First-principles data

At the GGA-PBEsol level, Al3NAs2 (I-4m2, no. 119) shows an elastic constant C33 of 109.6 GPa, an elastic constant C44 of 52.88 GPa, a Poisson's ratio (Hill average) of 0.289, a Vickers hardness (empirical estimate) of 7.026 GPa, a longitudinal speed of sound in a polycrystal of 6.404 km/s and a transverse speed of sound in a polycrystal of 3.486 km/s.
According to GGA-PBEsol, C40 VSi2 has an elastic constant C33 of 468.1 GPa, an elastic constant C44 of 140.1 GPa, a Poisson's ratio (Hill average) of 0.172, a longitudinal speed of sound in a polycrystal of 9.144 km/s, a transverse speed of sound in a polycrystal of 5.753 km/s and an elastic Debye temperature of 813.4 K. Experimentally, it has a C33 of 422.3 GPa (experimental value quoted from Chu et al. 1996), a C44 of 135.7 GPa (experimental value quoted from Chu et al. 1996), a Poisson's ratio of 0.158 (single crystal, Hill average of measured single-crystal elastic constants), a longitudinal speed of sound of 8.76 km/s (by ultrasonic measurement), a transverse speed of sound of 5.535 km/s (ultrasonic) and a Debye temperature of 665 K (calorimetric, low-temperature specific heat).
At the r²SCAN level, VMoC (I-4m2, no. 119) shows an elastic constant C33 of 233.4 GPa, an elastic constant C44 of 108.6 GPa, a Drude plasma energy (mean over directions) of 3.773 eV, a Drude plasma energy (in the basal plane) of 4.382 eV, a resistivity times mean free path, ρλ (mean over directions) of 11.33 10⁻¹⁶ Ω m² and a resistivity times mean free path, ρλ (in the basal plane) of 8.483 10⁻¹⁶ Ω m².
According to optB88-vdW, Y2InN3 (P-3m1, no. 164) has an elastic constant C33 of 293.3 GPa, an elastic constant C44 of 72.17 GPa, a Poisson's ratio (Hill average) of 0.264, a longitudinal speed of sound in a polycrystal of 6.475 km/s, a transverse speed of sound in a polycrystal of 3.668 km/s and an elastic Debye temperature of 501.2 K.
At the GGA-PBEsol level, Pt5InP (P4/mmm) shows an elastic constant C33 of 353.3 GPa, an elastic constant C44 of 54.52 GPa, a Poisson's ratio (Hill average) of 0.367, a longitudinal speed of sound in a polycrystal of 4.371 km/s, a transverse speed of sound in a polycrystal of 2.003 km/s and an elastic Debye temperature of 269.3 K.
At the GGA-PBEsol level, Ta2NbN3 (P-6m2, no. 187) shows an elastic constant C33 of 844.0 GPa, an elastic constant C44 of 248.8 GPa, a Poisson's ratio (Hill average) of 0.217, a longitudinal speed of sound in a polycrystal of 7.297 km/s, a transverse speed of sound in a polycrystal of 4.387 km/s and an elastic Debye temperature of 656.5 K.
At the GGA-PBEsol level, AlBP2 (P-4m2, no. 115) shows an elastic constant C33 of 237.7 GPa, an elastic constant C44 of 88.28 GPa, a Poisson's ratio (Hill average) of 0.234, a Vickers hardness (empirical estimate) of 11.31 GPa, a longitudinal speed of sound in a polycrystal of 9.032 km/s and a transverse speed of sound in a polycrystal of 5.325 km/s.
According to r²SCAN, NbMoSiC (P-6m2, no. 187) has an elastic constant C33 of 333.0 GPa, an elastic constant C44 of 198.8 GPa, a Poisson's ratio (Hill average) of 0.288, a longitudinal speed of sound in a polycrystal of 7.339 km/s, a transverse speed of sound in a polycrystal of 4.005 km/s and an elastic Debye temperature of 560.9 K.
At the GGA-PBEsol level, ScAlN2 (P-4m2, no. 115) ((001) plane strained biaxially by -1%) shows an elastic constant C33 of 248.7 GPa, an elastic constant C44 of 64.80 GPa, an energy relative to the unstrained cell of 1.515 meV/atom, a mean in-plane stress, positive in tension of -1.918 GPa, a Poisson's ratio (Hill average) of 0.357 and a longitudinal speed of sound in a polycrystal of 8.537 km/s.
According to r²SCAN, Ta3MoC2 (P3m1, no. 156) has an elastic constant C33 of 515.1 GPa, an elastic constant C44 of 124.7 GPa, a Drude plasma energy (mean over directions) of 4.289 eV, a Drude plasma energy (in the basal plane) of 4.110 eV, a Drude plasma energy (along c) of 4.626 eV and a resistivity times mean free path, ρλ (mean over directions) of 17.64 10⁻¹⁶ Ω m².
At the GGA-PBEsol level, O3-NaRhO2 ((0001) plane strained biaxially by +3%) shows an elastic constant C33 of 141.5 GPa, an elastic constant C44 of 52.45 GPa, an energy relative to the unstrained cell of 17.70 meV/atom, a mean in-plane stress, positive in tension of 8.827 GPa, a Poisson's ratio (Hill average) of 0.235 and a longitudinal speed of sound in a polycrystal of 5.870 km/s.
At the PBE+D3 level, CsKF2 (P4/mmm, no. 123) shows an elastic constant C33 of 54.37 GPa and an elastic constant C44 of 8.15 GPa.
At the GGA-PBEsol level, ZrV2C3 (I4/mmm, no. 139) shows an elastic constant C33 of 593.0 GPa, an elastic constant C44 of 161.1 GPa, a Drude plasma energy (mean over directions) of 4.844 eV, a Drude plasma energy (in the basal plane) of 4.726 eV, a Drude plasma energy (along c) of 5.072 eV and a resistivity times mean free path, ρλ (mean over directions) of 8.693 10⁻¹⁶ Ω m².
At the r²SCAN level, Ir3Sn2S2 (R-3m, no. 166) shows an elastic constant C33 of 225.3 GPa, an elastic constant C44 of 62.46 GPa, a Poisson's ratio (Hill average) of 0.283, a longitudinal speed of sound in a polycrystal of 4.373 km/s, a transverse speed of sound in a polycrystal of 2.406 km/s and an elastic Debye temperature of 304.1 K.
At the GGA-PBEsol level, wurtzite GaN shows an elastic constant C33 of 383.1 GPa, an elastic constant C44 of 92.19 GPa, a Poisson's ratio (Hill average) of 0.259, a Vickers hardness (empirical estimate) of 16.34 GPa, a longitudinal speed of sound in a polycrystal of 7.375 km/s and a transverse speed of sound in a polycrystal of 4.205 km/s. In experiments on GaN (P63mc), the C33 is 398 GPa (single crystal, 300 K), the C44 is 105 GPa (single crystal, 300 K), the Poisson's ratio is 0.255 (isotropic average of measured elastic constants), the microindentation hardness is 12 GPa (300 K), the longitudinal speed of sound is 7.799 km/s (single crystal, average of measured single-crystal elastic constants) and the transverse speed of sound is 4.444 km/s (single crystal, average of measured single-crystal elastic constants).
According to GGA-PBEsol, InGaN2 (I-42d) has an elastic constant C33 of 206.4 GPa, an elastic constant C44 of 112.0 GPa, a Poisson's ratio (Hill average) of 0.295, a Vickers hardness (empirical estimate) of 11.39 GPa, a longitudinal speed of sound in a polycrystal of 6.249 km/s and a transverse speed of sound in a polycrystal of 3.369 km/s.